DFT results

Crystal; Symmetry; System; Functional; Volume in LDA [Å³ per atom]; Formation energy in LDA [eV per atom]; observed
w-BN; P63mc; compare: structure; LDA; 5.76; -1.542; "formation enthalpy -1.36 eV/atom (w-BN (wurtzitic), 298 K, derived from measured w-BN to h-BN transformation enthalpy, differential scanning calorimetry); BN (F-43m): volume 5.91 Å³/atom (diffraction)"